DFT results

Crystal; Symmetry; Case; experiment; Method; Remark; Result
GaAlS3; Cc; ε_[001] = +1.5%, uniaxial; -; DFT-r2SCAN; -; "longest center-to-vertex distance in the S coordination polyhedron 2.337 Å; mean ε_trans -0.389 %"
Ti6Pd7Al16; Fm-3m; -; -; DFT-r2SCAN; -; "real part of the dielectric function at 633 nm 2.7; ε″(633 nm) 26"
TmIrSn; P-62m; -; -; DFT-r2SCAN; -; N(EF) 0.59 per eV per atom
BaAg2GeS4; I222; -; -; r2SCAN shifted to the HSE06 gap; -; "long-wavelength index of refraction 2.40; electronic contribution to the dielectric constant 5.76; refractive index n (λ = 589 nm) 2.55; birefringence in the long-wavelength limit 0.128; birefringence at 589 nm 0.158; threshold energy for direct absorption of 1 per micrometer 3.05 eV"
KNa2P3O6N3H3·2H2O; P-1; -; -; DFT-r2SCAN; -; "shear modulus G 17.0 GPa; modulus of elasticity in tension 43.6 GPa; Poisson ratio 0.28; density 2.33 g/cm^3; bulk modulus (K) 31.8 GPa; universal elastic anisotropy index 0.72"
TiPt3S3Se5; P3m1; -; -; HSE06+D3(BJ); -; density of states N(E) averaged over approximately EF ± 0.4 eV 0.118 states/eV per atom
Y2MgSn2; P4/mbm; -; -; DFT-r2SCAN; -; "L* 76; a* 1; b* (CIELAB color) 2; C* (CIELAB color) 2"
periclase (magnesium oxide); -; -; C11 = 294 GPa (periclase, single crystal, 298 K), C12 = 95.36 GPa, C44 = 148 GPa (periclase, single crystal, 298 K); DFT-r2SCAN; -; "C11 311 GPa; C12 94.7 GPa; C44 157 GPa"
amorphous HfO2 with a Ni3Si overlayer; -; -; -; r2SCAN with HSE06 band edges; "a learned potential made the glass; doubtful"; hole Schottky barrier 3.676 eV
Ba2NpTiS6; Fm-3m; -; -; r2SCAN+rVV10; -; net spin moment 0.30 Bohr magnetons per atom
Nb3Ru4Ge; R-3m; -; -; DFT-r2SCAN; -; V/N 15.2 Å³ per atom
sodium diselenide; P63/mmc; -; -; r2SCAN + spin-orbit coupling; The undoped crystal's own electrons and holes change the coefficient by 10 μV/K or more up to 10¹⁸ per cm³ at 600 K and up to 10¹⁹ at 900 K, and the second set's often at heavier doping and lower temperature too. Those values, of which some even have their sign reversed, hang on the gap, and on giving electrons and holes the same relaxation time. r2SCAN usually makes a gap too narrow. HSE06 gives these bands a gap of 1.27 eV; "undoped thermopower S at 600 K with relaxation time inversely proportional to the DOS -595 μV/K; undoped thermopower S at 900 K with relaxation time inversely proportional to the DOS -412 μV/K"
IrPtNi2Al4; R-3m; -; -; DFT-PBEsol; without LO-TO splitting; highest phonon wavenumber at q = 0 (without LO–TO splitting) 337 cm-1
interface between ScIr2 and AlGaN2(10-10); -; -; -; DFT-r2SCAN; -; areal energy density of the interface 1.10 J/m2
tricalcium aluminate; I4/mmm; -; -; DFT-r2SCAN; -; "EFG tensor eigenvalue Vzz for Al 1.12 ×10²¹ V/m²; Al quadrupolar asymmetry parameter ηQ 0.00; magnitude of CQ(Al) 3.98 MHz; highest ν_NQR(Al) 1.19 MHz"
Cu2Ta3NbO11; Cc; -; -; r2SCAN+U; -; "density 7.44 g/cm^3; formation energy with respect to competing phases 27 meV/atom"